Computed values

orthorhombic La2O2(CN2) [Fmm2] | HSE06 | calculated energy band gap: 3.6 eV
monoclinic Cs2VTe3 [C2/m] | r2SCAN+rVV10 | calculated energy band gap: 0.7 eV
hexagonal Ba3Ca3GaBi2 [P-62m] | r2SCAN+rVV10 | calculated energy band gap: 0.0 eV
monoclinic H2TeO4 [P2_1/c] | r2SCAN+rVV10 | calculated energy band gap: 2.6 eV
L12 ScAl3 [Pm-3m], -1.5% (110) biaxial strain | LDA | calculated energy band gap: 0.0 eV
Pd2GaBr7 [C2/m] | r2SCAN+rVV10 | calculated energy band gap: 1.1 eV
cubic LaAlO3 [Pm-3m], +2% equibiaxial strain in (111), other strain components zero | HSE06@PBE | calculated energy band gap: 5.0 eV [experiment: unstrained LaAlO3 (R-3c): band gap 5.6 eV (single crystal, optical measurement)]
monoclinic Cs2BaHg2F4 [C2/m] | HSE06 | calculated energy band gap: 1.6 eV
cubic BAs | HSE06@PBE | calculated energy band gap: 1.8 eV [experiment: band gap 1.82 eV (zincblende)]
akimotoite (MgSiO3) [R-3] | HSE06@PBE | calculated energy band gap: 8.0 eV [experiment: MgSiO3 (enstatite, Pbca): band gap 8.8 eV (300 K, normal-incidence specular reflectance)]
rhombohedral RbSbF6 [R-3] | HSE06 | calculated energy band gap: 7.8 eV
trigonal ordered AlP0.5As0.5 [P3m1], +2.4% equibiaxial strain in (11-20), other strain components zero | PBE | calculated energy band gap: 1.5 eV
cubic HfRh3B [Pm-3m] | r2SCAN+rVV10 | calculated energy band gap: 0.0 eV
tetragonal Rb2HgSnTe4 [I-42m] | HSE06 | calculated energy band gap: 1.2 eV
monoclinic NbS2Cl2 [C2/m] | HSE06 | calculated energy band gap: 2.4 eV [experiment: band gap 1.89 eV (single crystal, 298 K, indirect, optical absorption)]
tetragonal AlBP2 [P-4m2], -2% uniaxial deformation along [100] | LDA (VWN) | calculated energy band gap: 0.3 eV
triclinic La3Cr2Ta2O12 [P1] | PBE | calculated energy band gap: 0.0 eV
tetragonal ordered Ba0.5Sr0.5F2 [P4/mmm] | PBEsol (remark: doubtful) | calculated energy band gap: 6.5 eV
antifluorite Rb2S [Fm-3m], +2.25% uniaxial strain along [001], other dimensions held | HSE06@PBE | calculated energy band gap: 2.9 eV
tetragonal Sr3PbSe2S2 [I4/mmm] | DD-r2SCANH with spin-orbit coupling | calculated energy band gap: 1.6 eV
rhombohedral CsTlGe2Br6 [R3m] | HSEsol | calculated energy band gap: 1.4 eV
triclinic Sn2P2S6 [P1] | HSE06 | calculated energy band gap: 2.8 eV
triclinic LiHf2AsS3 [P-1], nonmagnetic calculation | r2SCAN | calculated energy band gap: 0.5 eV
Cs2KBiCl6 [R-3] | HSE06 | calculated energy band gap: 5.0 eV [experiment: Cs2KBiCl6 (Fm-3m): optical gap 3.35 eV (powder, diffuse reflectance)]